According to HSE, EuGeSbO6 (P312, no. 149) has a calculated Eg (direct) of 3.37 eV.

At the r²SCAN level, La11Mn3C18 (R-3) shows a calculated Eg (direct) of 0.60 eV.

At the r²SCAN+rVV10 level, HgNF (P21/c, no. 14) shows a calculated Eg (direct) of 2.97 eV and a bandgap calculated with spin–orbit coupling (SOC) of 2.32 eV.

According to HSE, MgGeO3 (Pbca) has a calculated Eg (direct) of 4.99 eV and a bandgap calculated with spin–orbit coupling (SOC) of 4.99 eV. Measurements on it find an optical gap of 5.68 eV (polycrystal, 295 K, diffuse reflectance).

According to HSE, CaYIO6 (P-31c, no. 163) has a calculated Eg (direct) of 4.71 eV, a bandgap calculated with spin–orbit coupling (SOC) of 4.67 eV and a calculated minimum vertical band gap in the presence of SOC of 4.71 eV.

According to HSE, CsLaCuCl5 (C2/c, no. 15) has a calculated Eg (direct) of 3.89 eV, a bandgap calculated with spin–orbit coupling (SOC) of 3.85 eV and a calculated minimum vertical band gap in the presence of SOC of 3.85 eV.

At the r²SCAN+rVV10 level, Ga4WO6Se2 (Pm, no. 6) shows a calculated Eg (direct) of 1.66 eV.

At the r²SCAN+rVV10 level, SrSmCuSe3 (Cmcm, no. 63) (remark: 4f levels left out) shows a calculated Eg (direct) of 1.49 eV.